Volume: theory against experiment

CsLaP4O12 (P21): calculated: PBE0 16.62 Å³/atom; DFT-LDA 15.78 Å³/atom; GGA-PBEsol 16.41 Å³/atom; r²SCAN 16.51 Å³/atom; HSE 16.57 Å³/atom | expt.: 16.23 Å³/atom (293 K, diffraction)
Rb3Ti3Te11 (P21/c): calculated: r2SCAN+rVV10 34.91 Å³/atom | expt.: 34.52 Å³/atom (153 K, diffraction)
LaCuSe2 (P21/c): calculated: r2SCAN+rVV10 22.95 Å³/atom; GGA-PBE 23.57 Å³/atom; r²SCAN 23.37 Å³/atom; HSEsol 22.59 Å³/atom; r2SCAN+D4 23.05 Å³/atom | expt.: 23.06 Å³/atom (diffraction)
Li8Pr7Ge10 (Cmmm): calculated: r²SCAN 20.86 Å³/atom; r2SCAN+rVV10 20.66 Å³/atom | expt.: 20.47 Å³/atom (200 K, diffraction)
C8H4Cl2S8 (C2/m): calculated: r2SCAN+rVV10 15.36 Å³/atom | expt.: 16.97 Å³/atom (293 K, diffraction)
C4H6O (C2/c): calculated: DFT-LDA 7.346 Å³/atom; SCAN+rVV10 7.933 Å³/atom; HSE06+D3(BJ) 8.823 Å³/atom | expt.: 9.19 Å³/atom (200 K, diffraction)
Sr2BN2I (P21/m): calculated: r²SCAN 24.15 Å³/atom | expt.: 23.97 Å³/atom (diffraction)
UO2(SeO3) (P21/m): calculated: r2SCAN+rVV10 14.8 Å³/atom; HSE06+D3 14.8 Å³/atom; GGA-PBE 16.99 Å³/atom; rVV10 15.31 Å³/atom; r2SCAN+D3(BJ)-ATM 15.18 Å³/atom | expt.: 15.22 Å³/atom (diffraction)